Simulation summary

* trigonal CdSb2O6 in P-31m, no. 162, temperature: 300, carriers: electrons, doping: 19: r2SCAN meta-GGA AMSET-calculated n-type mobility at 300 K along the axis with the second-highest mobility 100 cm²/(V s), relative contribution of polar optical phonons to electron scattering in the pure crystal at 300 K 98 %, polar optical phonon scattering rate of electrons in the pure crystal at 300 K 66.2 per ps, electron mobility at n = 10¹⁹ cm⁻³ and 300 K (AMSET) 113 cm²/(V s), n-type electrical conductivity from AMSET at a carrier density of 10¹⁹ cm⁻³ and T = 300 K 182 S/cm, peak dimensionless figure of merit for electron carriers at 300 K with an assumed phonon thermal conductivity κph 0.09
* MgCd2TeO6 in R3: r2SCAN meta-GGA volume per atom 11.6 Å³ per atom
* cubic ordered BeTe0.25S0.75 in P-43m, no. 215: DFT (PBEsol) volumetric mass density 3.366 g/cm3, average nearest-neighbor distance 2.163 Å, a 5.042 Å, average distance from Te to its 4 nearest neighbors 2.330 Å, average distance from S to its 4 nearest neighbors 2.139 Å
* Na3GeS3 in R-3: the Bethe-Salpeter equation (on r2SCAN's bands) BSE-calculated electron–hole binding energy of the lowest-lying spin-singlet exciton 0.593 eV, energy of the first bright exciton relative to the lowest singlet exciton 0.000 meV, total oscillator strength per unit volume of the lowest-energy bright exciton 1.42 per nm³, f_osc (first bright exciton, optimal polarization) 4.3 per nm³, energy of the lowest singlet exciton relative to the lowest triplet 332.0 meV
* rhombohedral ordered AlP0.5As0.5 in R3m, no. 160, -3.6% biaxial strain in the (11-20) plane: revPBE computed lowest direct bandgap 1.902 eV
* rhombohedral Mg5BaSb4 in R3m, no. 160: HSEsol computed band gap 0.63 eV
* tetragonal Ag5CaP in I4/mmm, no. 139: r2SCAN meta-GGA electrical resistivity of a square nanowire 8 nm wide at 300 K (r2SCAN) 38.2 micro-ohm cm
* 1T-stannic sulfide, two-dimensional (2D) nanosheet, 5 layers: PBE+D3 energy of cleavage 0.34 J/m2
* hexagonal AlAuTi in P63/mmc, no. 194: r2SCAN meta-GGA volumetric mass density 9.20 g/cm3, energy relative to the most stable decomposition products -39 meV/atom, cohesive energy per atom 4.44 eV/atom, D(EF) 0.55 per eV per atom
* orthorhombic titanium trialuminide (TiAl3) in Cmmm, no. 65: EAM (force field) volume per atom 17.1 Å³ per atom
* KO3Br in R3m: PET-OMAD-S (machine-learned potential) arithmetic mean of the Voigt and Reuss shear moduli 14.42 GPa, Hill-averaged Young's modulus 34.12 GPa, C11 46.75 GPa, C12 13.65 GPa, C13 9.51 GPa, C33 19.22 GPa
* Cs2BaI4 in Imma, no spin: DFT (PBE) volume per atom 67.2 Å³ per atom
* orthorhombic HfONH in Pnma, no. 62: r2SCAN meta-GGA volumetric mass density 9.28 g/cm3, cohesive energy per atom 6.14 eV/atom
* hcp Cd in P63/mmc: RPBE electronic DOS in a window of about ±0.2 eV centered on the Fermi energy 0.211 states/eV per atom, Fermi-surface average of vF 14.51 10⁵ m/s
* cubic LaLi3 in Pm-3m, no. 221: AM05 ΔHf 0.30 eV/atom
* rhombohedral TaHf2Se2S4 in R-3m, no. 166: r2SCAN meta-GGA ΔHf -1.50 eV/atom
* tetragonal Be2ZnI4Br2 in I-42d, no. 122: r2SCAN+rVV10 conduction-band effective mass 0.80 m₀
* tetragonal AlGa2BN4 in P-42m, no. 111: DFT (PBEsol) computed band gap 2.88 eV
* Rb5AuBi2 in C2/m: r2SCAN meta-GGA ΔHf -0.51 eV/atom
* orthorhombic potassium ozonide (KO3) in Imm2, no. 44: HSE06 hybrid DFT volume per atom 19.2 Å³ per atom [experiment: KO3 (I4/mcm): volume 16.35 Å³/atom (diffraction)]
* tetragonal ordered Mg0.5Hg0.5S in P-4m2, no. 115: MS2 mh* (harmonic average over directions) 0.426 m₀
* rock-salt NbC in Fm-3m, +2% biaxial strain in the (001) plane: MEAM (force field) volume per atom 12.1 Å³ per atom [experiment: unstrained NbC (Fm-3m): volume 11.16 Å³/atom (diffraction)]
* TiPtSn in F-43m, on the lattice of TiPtGe: PBEsol0 computed lowest direct bandgap 3.353 eV
* δ-titanium(III) nitride, +1.6% uniaxial strain along [111]: PET-OMAD-S (machine-learned potential) lowest ω_opt(Γ) (< 0 if imaginary) 522.2 cm-1